## GdReOs (Cmcm, #63)
DFT (r2SCAN) results
maximum local magnetic moment: 7.09 Bohr magnetons
saturation magnetization: 1.46 T
magnitude of the spin polarization at the Fermi level: 3 %
magnetic energy difference ΔE = E_other − EFM (lowest-energy other order): 13 meV per magnetic atom

## Rb3LuI6 (C2, #5)
r2SCAN+rVV10 results
density ρ: 3.94 g/cm3
cohesive energy Ec: 3.19 eV/atom

## TlF3 (Pnma)
r2SCAN+rVV10 results
density ρ: 8.89 g/cm3
cohesive energy Ec: 3.32 eV/atom
lab value: density 8.65 g/cm³ (orthorhombic)

## BaTa2Se4 (Imm2, #44)
DFT (r2SCAN) results
enthalpy of formation: -1.2 eV/atom

## layered hexagonal ScN
PET-MAD-S 1.6 (machine-learned potential) results
compression modulus: 155 GPa
lab value: ScN (Fm-3m): bulk modulus 221 GPa (powder, synchrotron XRD in a diamond anvil cell to 53.9 GPa)

## Hf2Au (I4/mmm), -0.75% biaxial strain in the (001) plane
DFT (PBEsol) results
remark: without LO-TO splitting
highest optical phonon frequency at Γ: 167 cm^-1

## wurtzite ZnS (P6_3mc, #186), -3% (11-20) biaxial strain, out-of-plane dimension fixed
DFT (PBEsol) results
harmonic average of the effective mass of holes over crystal directions: 0.447 mₑ
E_strained − E_unstrained: 23.86 meV atom⁻¹
⟨σ∥⟩ (tension positive): -6.351 GPa
lab value: unstrained ZnS (P63mc): hole mass 1.4 m_e (along c, top)

## RhHgCd (I4/mmm, #139)
DFT (r2SCAN) results
enthalpy of formation: 0.0 eV/atom